First-principles data

compound & symmetry & case & lab value & theory & remark & result \\
\hline
La3YFe4O12 & Pm & - & - & r²SCAN+U & - & ΔE to next VB (same spin) 0.02 eV \\
Sr2HfTaO6 & Fm-3m & - & - & DFT (r2SCAN) & - & colour parameter L* 20; a* value 33; CIE 1976 b* coordinate -10; CIELAB chroma C* 34 \\
Ga2As2H2ICl & Pm & - & - & HSE06+D3 & - & cell volume per atom 22.5 Å³ per atom \\
Ti$_{2}$InN MAX phase & - & - & - & DFT (LDA) & doubtful: it includes the strain energy of another functional's geometry & ΔE$_{f}$ -1.39 eV/atom \\
P2$_{1}$/c NdS$_{2}$(100)/Fm$\bar{3}$m GeTe(100) & - & - & - & r²SCAN+rVV10 with HSE06 band edges & 4f levels left out & valence band offset ΔE$_{v}$ (positive if lower in the substrate) -1.63 eV; conduction band offset ΔE$_{c}$ (positive if lower in the substrate) -0.896 eV \\
Pm$\bar{3}$m RuAl(110) on a R$\bar{3}$m Bi$_{4}$Se$_{3}$(0001) substrate & - & - & - & r²SCAN+rVV10 & - & ideal work of separation 1.72 J m-2; minimum atom–atom distance between film and substrate 2.46 Å; contact potential -0.17 eV \\
Mg$_{4}$Rh$_{7}$As$_{6}$ & #229 & - & - & DFT (r2SCAN) & - & plasma energy ħω_p 2.5 eV; v$_{F}$,rms 0.34 ×10⁶ m/s; logarithmic moment ω$_{ln}$ of the Eliashberg function 18 meV; Allen–Dynes root-mean-square phonon frequency ω$_{2}$ 20 meV; λ⟨(ħω)²⟩ 130 meV²; λ-weighted median phonon energy 18 meV \\
C6H2B2Cl2O4 & P-1 & at 4 GPa & C6H2B2Cl2O4 (P-1) at ambient pressure: volume 13.04 Å³/atom (100 K, diffraction) & r²SCAN+D4 & - & cell volume per atom 10.7 Å³ per atom \\
Ba$_{2}$Au$_{3}$In$_{4}$Bi & #115 & - & - & DFT (r2SCAN) & - & barium 5d density of states at the Fermi energy per eV per barium atom 0.48; gold 5d density of states at the Fermi energy per eV per gold atom 0.075; indium 5s density of states at the Fermi energy per eV per indium atom 0.040; indium 5p density of states at the Fermi energy per eV per indium atom 0.43; bismuth 6s density of states at the Fermi energy per eV per bismuth atom 0.020; bismuth 6p density of states at the Fermi energy per eV per bismuth atom 0.32 \\
Ge$_{2}$AsS$_{2}$ & #12 & - & - & r²SCAN+rVV10 & - & closest Ge–S contact distance 2.31 Å; As–As nearest-neighbor distance 2.42 Å \\
a-In$_{0.78}$Zn$_{0.13}$Sn$_{0.09}$O$_{1.48}$ & - & - & - & r²SCAN+rVV10 & a learned potential made the glass & mass density 6.78 g cm⁻³ \\
MgCdZn$_{2}$S$_{3}$Se & #8 & - & - & LMBJ & - & hole eff. mass (directional harmonic avg.) 0.645 m0 \\
Li(NH$_{3}$)B$_{3}$H$_{8}$ & #9 & n-type conduction & - & r²SCAN + spin-orbit coupling & - & S at carrier concentration 1e+18 cm⁻³ and T = 600 K -688 μV/K; S at carrier concentration 1e+19 cm⁻³ and T = 600 K -490 μV/K; S at carrier concentration 1e+20 cm⁻³ and T = 600 K -296 μV/K; S at carrier concentration 1e+21 cm⁻³ and T = 600 K -120 μV/K \\
a-Hf$_{0.52}$Sr$_{0.39}$Y$_{0.09}$O$_{x}$N$_{y}$ (N/(N+O) = 0.07) & - & - & - & r²SCAN+rVV10 & a learned potential made the glass; this method failed its lab check; its conductivities tend to be low & vibrational thermal conductivity at 100 K in the Allen–Feldman model 0.386 W m-1 K-1; vibrational thermal conductivity at 150 K in the Allen–Feldman model 0.505 W m-1 K-1; vibrational thermal conductivity at 200 K in the Allen–Feldman model 0.589 W m-1 K-1; vibrational thermal conductivity at 250 K in the Allen–Feldman model 0.648 W m-1 K-1; vibrational thermal conductivity at 400 K in the Allen–Feldman model 0.736 W m-1 K-1; vibrational thermal conductivity at 500 K in the Allen–Feldman model 0.763 W m-1 K-1 \\
ZnNiSnO(PO$_{4}$)$_{2}$ & #62 & - & - & r²SCAN+U & - & Zn 3d electron count per atom (filled states) 10; band center ε_3d − E$_{VBM}$ of occupied Zn states -5.17 eV; Ni 3d electron count per atom (filled states) 8.2; band center ε_3d − E$_{VBM}$ of occupied Ni states -2.43 eV; Sn 5s electron count per atom (filled states) 0.6; band center ε_5s − E$_{VBM}$ of occupied Sn states -8.11 eV \\
beta-niobium oxynitride & - & n-type conduction & - & HSE06 + spin-orbit coupling & - & S at carrier concentration 1e+18 cm⁻³ and T = 600 K -690 μV/K; S at carrier concentration 1e+19 cm⁻³ and T = 600 K -493 μV/K; S at carrier concentration 1e+20 cm⁻³ and T = 600 K -306 μV/K; S at carrier concentration 1e+21 cm⁻³ and T = 600 K -162 μV/K \\
4H SiC(0001)A/P$\bar{3}$m1 HfS$_{2}$(0001) & - & - & - & r²SCAN+rVV10 with HSE06 band edges & - & valence band offset ΔE$_{v}$ (positive if lower in the substrate) -1.29 eV; conduction band offset ΔE$_{c}$ (positive if lower in the substrate) 0.00 eV \\
MoVTe$_{4}$ & #187 & -1.5% uniaxial strain along [1-100] & - & r²SCAN+rVV10 & - & lowest Γ-point phonon frequency excluding acoustic modes (imaginary reported as negative) 22.47 cm^-1 \\
Y6In5Al & Cmmm & - & - & DFT (r2SCAN) & - & density of electronic states at ε$_{F}$ 0.46 per eV per atom \\
arsenic pentoxide & #92 & O vacancy, site 8b at 0.16 0.26 0.77, in equilibrium with the phases into which the crystal would decompose & - & r²SCAN with HSE06 band edges & further charges may be stable & formation energy with the Fermi level at midgap 0.61 eV \\
Ca3Ag2 & P4/mbm & - & - & DFT (r2SCAN) & - & Ag 4d electron count per atom (filled states) 9.9; barycentre of the filled part of the Ag 4d band referenced to the Fermi energy -5.06 eV \\
Sr$_{2}$IrIn$_{2}$ & #12 & - & - & DFT (r2SCAN) & - & stiffness coefficient c$_{44}$ 27.7 GPa; stiffness coefficient c$_{55}$ 24.9 GPa; stiffness coefficient c$_{66}$ 19.6 GPa; stiffness coefficient c$_{15}$ -2.2 GPa; stiffness coefficient c$_{25}$ 7.1 GPa; stiffness coefficient c$_{35}$ -0.8 GPa \\
Ag$_{2}$AsS$_{3}$(010) surface & #44 & 5.7 Å film & - & hybrid DFT (HSE06) & doubtful: it includes the strain energy of another functional's geometry & surface energy σ 0.18 J m-2 \\
Sr$_{2}$CaAg$_{9}$ & #166 & - & - & DFT (r2SCAN) & - & density of electronic states at ε$_{F}$ 0.34 per eV per atom \\